DFT results

r2SCAN+rVV10 predicts that F-43m BeSe(100) on I4/mmm Sm2O2Te(101) has a W_sep of 1.36 J/m², a shortest nearest-neighbor distance across the interface of 1.52 Å and an interface dipole Δ of 3.19 eV.
r2SCAN+rVV10 predicts that cesium lanthanum gadolinium sulfide (Cs2LaGdS4) in P-3m1 has a Curie–Weiss temperature of -13 K.
r²SCAN gives L12 PdCu3 in Pm-3m a Re ε_r at 633 nm wavelength of -11 and an imaginary part of the relative permittivity at 633 nm of 17.
r²SCAN gives lithium copper titanium sulfide (Li2Cu2TiS4) in I-42m an average partial charge on lithium by Bader partitioning of 0.89 e, an average partial charge on copper by Bader partitioning of 0.49 e, an average partial charge on titanium by Bader partitioning of 1.70 e and an average partial charge on sulfur by Bader partitioning of -1.11 e.
HSE06 with spin–orbit coupling predicts that mobile electrons in RhSbS4 in C2/m has a S (900 K, doping 1e+18 cm⁻³) of -745 μV/K, a S (900 K, doping 1e+19 cm⁻³) of -547 μV/K, a S (900 K, doping 1e+20 cm⁻³) of -349 μV/K and a S (900 K, doping 1e+21 cm⁻³) of -154 μV/K.
r²SCAN gives Ti3Ru2Au in P4/mmm a Ti–Ru nearest-neighbor distance of 2.64 Å and a Ti–Au nearest-neighbor distance of 2.85 Å.
r2SCAN+rVV10 predicts that amorphous Si36N28C20H16 at 2.019 g/cm³ (remark: a learned potential made the glass; this method failed its lab check; its conductivities tend to be low) has a κ at 300 K in the Allen-Feldman model of 0.769 W m⁻¹ K⁻¹ and a 300 K thermal diffusivity of 0.484 mm²/s.
r2SCAN+rVV10 predicts that amorphous Ge0.22Si0.14Te0.12Se0.52 (remark: a learned potential made the glass) has an optical dielectric constant of 6.98 and a static dielectric constant of 10.8.
r2SCAN+rVV10 with HSE06 band edges gives zircon-type HfSiO4(100)/cubic Si(111) a VBO (HfSiO4 relative to Si) of -5.05 eV and a CBO (HfSiO4 relative to Si) of 1.13 eV.
r2SCAN+rVV10 gives a film of hexagonal Mg(10-10) on wurtz-stannite Cu2HgSiSe4(110) a shortest nearest-neighbor distance across the interface of 2.56 Å and an interface dipole Δ of -0.58 eV.
r2SCAN with HSE06 band edges gives a Pr dopant on a Sr site (Pr_Sr) in strontium magnesium molybdate in I4/m (in the growth that favours it most) (remark: further charges may be stable; Its formation energy is below zero at every Fermi level, so either the crystal takes up this defect in bulk, or a competing phase that would limit it isn't listed) a formation energy at the VBM for charge state +1 of -3.12 eV and a formation energy at the VBM for charge state 0 of -0.19 eV.
r²SCAN gives lead bismuth tantalum oxide (Pb2BiTaO6) in P4/mmm (at 2 GPa) a computed E_g of 0.00 eV.
SCAN0 gives C2H8ClN5O in P-1 a computed E_g of 6.74 eV.
r2SCAN with HSE06 band edges predicts that a F dopant on an O site (F_O) in lithium peroxide in C2/m (remark: further charges may be stable) has an emission linewidth at 300 K for electron capture by the 0 charge state of 0.71 eV.
Measurements on Mo2N (I41/amd) find a volume of 11.76 Å³/atom (diffraction). revTPSS predicts that Mo2N in I41/amd has a volume of 11.9 Å3/atom.
r2SCAN+rVV10 gives CaScBi2 in R-3m a bulk modulus K of 48 GPa.
r2SCAN+U gives Gd2NiO4 in I4/mmm a net spin moment of 0.00 Bohr magnetons per atom.
r2SCAN+U gives yaroshevskite (Cu9V4O18Cl2) a spontaneous magnetization of 0.079 T.
HSE06+BSE predicts that barium hexafluorozirconate in Fm-3m has a binding energy of the first direct exciton of 3.874 eV, a spectral position of the lowest-energy bright exciton of 6.316 eV, a strong-absorption onset (α = 10 μm⁻¹) of 6.701 eV, a reflectivity R(λ = 589 nm) of 3.350 % and a refractive index at 589 nm of 1.448.
r2SCAN+rVV10 gives cesium molybdenum selenide (CsMo3Se3) in P6_3/m a per-atom electron population of the occupied Cs(5p) states of 6.0, a centre of gravity of the occupied Cs 5p states with respect to the Fermi energy of -9.67 eV, a per-atom electron population of the occupied Mo(4d) states of 5.2, a centre of gravity of the occupied Mo 4d states with respect to the Fermi energy of -3.31 eV, a per-atom electron population of the occupied Se(4p) states of 4.6 and a centre of gravity of the occupied Se 4p states with respect to the Fermi energy of -4.06 eV.
HSE06 gives lithium zinc manganese oxide (LiZn2Mn3O8) in C2/m a computed E_g of 1.85 eV.
DD-RSH-CAM gives a N-site vacancy (V_N) in Sr5Ge2N6 in C2/c (site 8f at 0.22 0.07 0.44) a (2+/3+) charge transition level above the VBM of 1.01 eV, a (2+/3+) charge transition level below the CBM of 2.02 eV, a (+/2+) charge transition level above the VBM of 1.24 eV, a (+/2+) charge transition level below the CBM of 1.79 eV, a (0/+) charge transition level above the VBM of 2.59 eV and a donor ionization energy (0/+) of 0.44 eV.
HSE06 with spin–orbit coupling gives holes in IrSiS in P21/c a S (300 K, doping 1e+18 cm⁻³) of 448 μV/K, a S (300 K, doping 1e+19 cm⁻³) of 262 μV/K, a S (300 K, doping 1e+20 cm⁻³) of 140 μV/K and a S (300 K, doping 1e+21 cm⁻³) of 67 μV/K.
r2SCAN+rVV10 predicts that amorphous silicon boron zirconium oxynitride (B/(Si+B+Zr) = 0.16, Zr/(Si+B+Zr) = 0.09, N/(N+O) = 0.25) (remark: a learned potential made the glass) has a density ρ of 2.680 g/cm3, a Young's modulus E of 102.413 GPa, an avg. CN of cations of 3.960, an average nearest-neighbor bond length of 1.680 Å and a formation energy of -2.416 eV per atom.
r2SCAN+U+rVV10 predicts that manganese fluoride (MnF5) in P2_1 has an effective DOS N_v (T = 300 K) of 4.6e+20 cm⁻³, a spacing between the uppermost valence band and the next one of like spin of 0.00 eV and an absolute energy difference between the majority- and minority-spin VBMs of 0.55 eV.
r2SCAN+rVV10 gives TaNiSe5 in Cmcm a ratio of absorption cross-section to particle volume for a small sphere suspended in water at wavelengths of 400 to 700 nm of 19 μm²/μm³ and a ratio of absorption cross-section to particle volume for a small sphere suspended in water at wavelengths of 700 to 1350 nm of 5.4 μm²/μm³.
r2SCAN+rVV10 with HSE06 band edges gives a Mg dopant on a Ho site (Mg_Ho) in cesium holmium zinc telluride (CsHoZnTe3) in Cmcm (remark: further charges may be stable; 4f levels left out) an acceptor ionization energy (-/0) of 0.28 eV and a (-/0) charge transition level below the CBM of 1.79 eV.
r²SCAN gives Hf4PbGe in I422 a lowest zone-center optical phonon frequency (negative if imaginary) of 51.48 cm⁻¹.
r²SCAN gives LaPt3Al5 in Pnma a Fermi-level density of states of 0.36 per eV per atom.
r2SCAN+rVV10 predicts that barium nickel oxide (Ba3NiO4) in I4/mmm has a bulk modulus K of 96 GPa.
SevenNet-0 (machine-learned potential) predicts that calcium scandium titanium oxide (CaSc2TiO6) in R-3 has a ΔH_f of -3.31 eV per atom.
r²SCAN gives Sc3Ga2Al in Cmmm an average partial charge on scandium by Bader partitioning of 1.34 e, an average partial charge on gallium by Bader partitioning of -1.44 e and an average partial charge on aluminum by Bader partitioning of -1.13 e.